Computed values

GGA-PBE predicts that Hf₂NiCu [P2₁/m] (NM calculation) has a bulk modulus of 137 GPa.

As measured, PbTe (Fm-3m) has a bulk modulus of 41.1 GPa (NaCl type, single crystal, 298 K, ultrasonic). GGA-PBEsol predicts that rock-salt PbTe has a bulk modulus of 45 GPa.

r2SCAN+rVV10 gives Si6C8N3F15 [P3] a bulk modulus of 55 GPa.

Experiment gives LiF (Fm-3m) a bulk modulus of 67 GPa (rocksalt, adiabatic). PET-OMAD-S (machine-learned potential) gives LiF [Fm-3m] a bulk modulus of 86 GPa.

GGA-PBE gives BaNdMn2O6 [P4/mmm] a bulk modulus of 170 GPa.

r2SCAN meta-GGA gives TiWGe₂ [P4mm] a bulk modulus of 169 GPa.

As measured, CoSi (P213) has a bulk modulus of 207 GPa. PET-OMAD-S (machine-learned potential) gives B20 CoSi [P2₁3] a bulk modulus of 226 GPa.

GGA-PBEsol predicts that YAlN₂ [P3m1] (ε_biax = -2% in the (0001) plane) has a bulk modulus of 148 GPa.

PET-OMAD-S (machine-learned potential) predicts that AgTlSe2 [I-42d] has a bulk modulus of 48 GPa.

GGA-PBEsol gives ScAlAs₂ [P-4m2] a bulk modulus of 64 GPa.

GGA-PBEsol gives AlHfC₂ [P-6m2] a bulk modulus of 168 GPa.

In the lab, ZrSiO4 (I41/amd) shows a bulk modulus of 224.5 GPa (single crystal, isothermal). GGA-PBE gives zircon (ZrSiO₄) a bulk modulus of 204 GPa.